Simulation summary

- braunite Mn<sub>7</sub>SiO<sub>12</sub>: r2SCANh formation energy per atom -2.27 eV atom⁻¹; vs measured: formation enthalpy -4261 kJ/mol (braunite, powder, 298.15 K, phase equilibrium with third-law analysis)
- PS<sub>2</sub>F (No. 52): r2SCAN+rVV10 E<sub>hull</sub> 112 meV atom⁻¹, cohesive energy per atom 3.54 eV atom⁻¹, density 2.24 g/cm^3
- ZnCo (No. 11): r2SCAN formation energy per atom 0.01 eV atom⁻¹
- ZnMg<sub>2</sub>HgSeTe<sub>3</sub> (No. 38): HSE06 calculated band gap E<sub>g</sub> 1.32 eV